Simulation summary

Q: What does DFT-r2SCAN give for Eu3Po(SO4)4 in Pm?
A: The V/N is 15 Å³/atom.

Task: estimate the DFT-r2SCAN result for ScInO3 in R-3.
Answer: V/N 12 Å³/atom

Q: What does r²SCAN+rVV10 give for a random substitutional alloy of Nb3Te3Se in P63/m?
A: The V/N is 25 Å³/atom.

Task: estimate the DFT-r2SCAN result for ordered Sc3PSe0.5S1.5 in C2/m.
Answer: V/N 19 Å³/atom

Q: What does DFT-r2SCAN give for Ba2Ru7O18 in P-1?
A: The V/N is 12 Å³/atom.

Task: estimate the r²SCAN+rVV10 result for bismuth selenoiodide (BiSeI) in Pnma.
Answer: V/N 33 Å³/atom
When BiSeI (Pnma) is measured, the volume is 32.34 Å³/atom (293 K, diffraction).

Task: estimate the PET-OMAD-S (machine-learned potential) result for barium zincate (BaZnO2) in Cmcm ((001) biaxial strain, ε = -1.5%).
Answer: V/N 15 Å³/atom
Experiment gives unstrained BaZnO2 (P3121) a volume of 17.00 Å³/atom (diffraction).

Task: estimate the r²SCAN+D3(BJ) result for magnesium bromide (MgBr2) in Fm-3m.
Answer: V/N 26 Å³/atom

Task: estimate the DFT-r2SCAN result for LaPt3Zn2 in P6/mmm.
Answer: V/N 18 Å³/atom

Task: estimate the DFT-r2SCAN result for Sc3CS2 in C2/m.
Answer: V/N 16 Å³/atom

Q: What does DFT-HSE06 give for K6Mg3As4S14 in I213?
A: The V/N is 28 Å³/atom.

Task: estimate the DFT-r2SCAN result for BaLa2Co5NiSi6 in I-4m2.
Answer: V/N 17 Å³/atom

Q: What does MACE-MPA-0 (machine-learned potential) give for Hf2MoCo6Al3 in P4/mmm ((001) biaxial strain, ε = +3.6%)?
A: The V/N is 13 Å³/atom.

Q: What does PET-MAD-S 1.6+D3(BJ) (machine-learned potential) give for MgCdS2 in R3m (at 6 GPa)?
A: The V/N is 22 Å³/atom.

Task: estimate the vdW-DF2 result for TaW3Mo3Al in R3.
Answer: V/N 17 Å³/atom

Task: estimate the DFT-PBEsol result for Ag3AuSb4Te4 in Cm.
Answer: V/N 27 Å³/atom

Task: estimate the DFT-r2SCAN result for Co10AlB3 in Fm-3m.
Answer: V/N 10 Å³/atom

Task: estimate the revPBE0 result for ordered Zn0.75Cd0.25S0.25Se0.25Te0.5 in Cm.
Answer: V/N 27 Å³/atom

Q: What does DFT-r2SCAN give for Ba2HfSnO6 in Fm-3m?
A: The V/N is 14 Å³/atom.

Q: What does DFT-r2SCAN give for C49 TiSi2 in Cmcm?
A: The V/N is 14 Å³/atom.
In experiments on TiSi2 (Fddd), the volume is 14.14 Å³/atom (diffraction).

Q: What does DFT-HSE06 give for TiCuIn in P63/mmc?
A: The V/N is 17 Å³/atom.

Q: What does DFT-PBEsol give for FeNi6 in R-3m?
A: The V/N is 10 Å³/atom.

Task: estimate the LAK result for hexagonal Pd2Ge in P-62m ((0001) biaxial strain, ε = -2%).
Answer: V/N 16 Å³/atom

Task: estimate the HSE12 result for Ca2Pt5AuAl4 in Cmmm.
Answer: V/N 18 Å³/atom